When Zr3GaN (Cmcm) is calculated with DFT-PBEsol, the volume is 16.7 Å^3/atom.
We ran DFT-r2SCAN on ferroelectric lithium metatantalate (+4.5% (0001) biaxial strain) and found that its volume is 11.2 Å^3/atom. Experiment gives unstrained LiTaO3 (R3c) a volume of 10.56 Å³/atom (diffraction).
When TiIr3B4 (P63/m) is calculated with DFT-r2SCAN, the volume is 10.5 Å^3/atom.
When Na3LiCl2I2 (C2) is calculated with DFT-PBEsol, the volume is 32.7 Å^3/atom.
When Ra2PoO4 (I4/mmm) is calculated with DFT-r2SCAN, the volume is 19.7 Å^3/atom.
When HfNi4Al (F-43m) is calculated with DFT-r2SCAN, the volume is 12.6 Å^3/atom.
We ran DFT-r2SCAN on TaV7 (I4/mmm) and found that its volume is 13.9 Å^3/atom.
We ran r2SCAN+rVV10 on Al(HPO4)(H2PO4)·4H2O (P21) and found that its volume is 8.2 Å^3/atom.
We ran PET-MAD-S 1.6 (machine-learned potential) on Sc4As3S (Cmmm) (+2% (001) biaxial strain) and found that its volume is 20.4 Å^3/atom.
When Cs2PbZn2Te4 (C2/m) is calculated with r2SCAN+rVV10, the volume is 36.0 Å^3/atom.
When RaGe2Te5 (Fd-3m) is calculated with r2SCAN+rVV10, the volume is 38.6 Å^3/atom.
When La3HfSb5 (P63/mcm) is calculated with DFT-r2SCAN, the volume is 28.8 Å^3/atom.